DFT results

* CaIn$_2$SiO$_6$ (space group Cc, monoclinic), -2.4% (001) biaxial strain: HSE06 calculated minimum direct band gap 3.914 eV
* ordered AlP$_{0.5}$Sb$_{0.5}$ (space group Pmc2$_1$, orthorhombic), +1% (001) biaxial strain: PBE0 calculated minimum direct band gap 2.088 eV
* (110) Cd$_2$OSe surface (space group Cmc2$_1$, orthorhombic), film thickness 10.8 Å: HSEsol (remark: doubtful: the cells may differ in a second way, such as a distortion that only some of them made, so their differences needn't come from the stated change) calculated minimum direct band gap 1.537 eV
* HfZrTiSiO$_8$ (space group I$\bar{4}$, tetragonal): HSE06 calculated minimum direct band gap 5.102 eV
* anatase-type zirconia (space group I4$_1$/amd, tetragonal), at 4 GPa: DD-RSH-CAM calculated minimum direct band gap 7.227 eV; vs measured: ZrO2 (monoclinic, P21/c) at ambient pressure: smallest direct gap = 5.3 eV (electron energy loss spectroscopy)
* RbB$_3$S$_5$ (space group P1, triclinic), same cell size and shape as KB$_3$S$_5$: HISS+SOC calculated minimum direct band gap 4.069 eV
* monoclinic K2AsBr5 (space group C2, #5), in the K2SbBr5 lattice: HSEsol calculated minimum direct band gap 3.002 eV
* hexagonal InGaO$_3$, strained +3.38% in shear between [11$\bar{2}$0] and [0001]: HSE06 calculated minimum direct band gap 3.489 eV, ΔE vs. the undeformed cell 4.158 meV per atom, shear stress τ 3.422 GPa; vs measured: unstrained InGaO3 (β-Ga2O3 type, C2/m): band gap = 3.3 eV (approximate)
* 1T-hafnium disulfide, +3% [1$\bar{1}$00] uniaxial strain: M11-L calculated minimum direct band gap 1.887 eV
* (100) ordered AgTe$_{0.5}$S$_{0.5}$ surface (space group Cmc2$_1$, orthorhombic), film thickness 6.7 Å: PBEsol calculated minimum direct band gap 0.671 eV
* MgZn2Se2Te (space group P3m1): MN12-SX calculated minimum direct band gap 1.444 eV
* InGa$_3$Te$_2$Se$_2$ (space group R3m, rhombohedral), -0.5% (0001) biaxial strain: DD-r2SCANH+SOC calculated minimum direct band gap 0.930 eV
* ordered Ge$_{0.75}$Si$_{0.25}$ (space group R3m, rhombohedral), -1% (0001) biaxial strain: HSE12 calculated minimum direct band gap 1.565 eV, ΔE vs. the undeformed cell 3.082 meV per atom, ⟨σ$_∥$⟩ (tension positive) -2.166 GPa
* AlB$_2$N$_3$ (space group Imm2, orthorhombic), -1.5% [010] uniaxial strain: WC calculated minimum direct band gap 3.364 eV
* B$_2$NP (space group P$\bar{4}$m2, tetragonal), +1% (001) biaxial strain: rSCAN calculated minimum direct band gap 0.705 eV
* lanthanum vanadate (space group I4$_1$/a, tetragonal), at 1.5 GPa: SCAN+rVV10 calculated minimum direct band gap 3.564 eV
* AuGaTe$_2$ (space group Ibam, orthorhombic), nanosheet, 1L: SCAN calculated minimum direct band gap 1.219 eV
* KTaI$_6$ (space group C2/m, monoclinic): HSE06+D3 calculated minimum direct band gap 1.956 eV
* Ca2V2O7 (space group P-1): HSE06 calculated minimum direct band gap 4.563 eV; vs measured: band gap = 2.67 eV (powder, UV-visible absorption edge)
* TiSnPtS6 (space group R3), sheet, 2 layers: r2SCAN+rVV10 (remark: doubtful: the cells may differ in a second way, such as a distortion that only some of them made, so their differences needn't come from the stated change) calculated minimum direct band gap 1.265 eV
* Ga4Se3S (space group Cm), sheet, 1 layer: HSE06@PBE calculated minimum direct band gap 3.058 eV
* SrCa3Te2S2 (space group Cmmm), +1.5% biaxial strain in the (001) plane: r2SCANh+SOC calculated minimum direct band gap 2.638 eV
* AlGeSe (space group R$\bar{3}$m, rhombohedral), same cell size and shape as AlGeTe: HLE16 calculated minimum direct band gap 0.836 eV
* In2Al2BP5 (space group Cm): SCAN+rVV10 calculated minimum direct band gap 1.014 eV
* PS (space group C2/c, monoclinic), at 1 GPa: DD-RSH-CAM calculated minimum direct band gap 3.331 eV
* (010) ordered Sc$_{0.75}$Ga$_{0.25}$N surface (space group C2/m, monoclinic), film thickness 6.2 Å: HSE12+SOC calculated minimum direct band gap 2.864 eV
* Cd$_4$MgS$_4$Se (space group R3m, rhombohedral): HSE06 calculated minimum direct band gap 1.845 eV
* FrCs$_2$I$_3$Br$_6$ (space group C2/m, monoclinic), same cell size and shape as FrCs$_2$I$_3$Cl$_6$: HSE06 calculated minimum direct band gap 2.769 eV
* AlB$_4$N$_3$P$_2$ (space group R3m, rhombohedral), -1% (0001) biaxial strain: GFN1-xTB (tight binding) (remark: doubtful: the gap is so narrow that the bands may be crossed or inverted) calculated minimum direct band gap 0.140 eV
* CdAlSiN$_3$ (space group P2$_1$, monoclinic): WC calculated minimum direct band gap 2.858 eV
* Ge$_2$SnF$_8$ (space group C2/m, monoclinic): HSE06 calculated minimum direct band gap 4.787 eV, directionally averaged hole effective mass (harmonic mean) 1.851 m₀
* GaAl$_2$PAs$_2$ (space group Imm2, orthorhombic): PBE0@PBE calculated minimum direct band gap 3.060 eV